{"compound": "palladium copper antimonide (Pd2CuSb)", "space_group": "Fm-3m, #225", "method": "PBE", "mean atomic volume [A^3/atom]": 16.2}
{"compound": "fcc titanium", "experiment": "Ti (P63/mmc): volume 17.64 Å³/atom (diffraction)", "method": "PBEsol", "mean atomic volume [A^3/atom]": 16.7}
{"compound": "Ca1 S1 Se4", "space_group": "Cmcm, #63", "method": "PBEsol", "mean atomic volume [A^3/atom]": 28.4}
{"compound": "potassium bismuth hafnium oxide (KBiHf2O6)", "space_group": "Cm, #8", "method": "r²SCAN", "mean atomic volume [A^3/atom]": 13.8}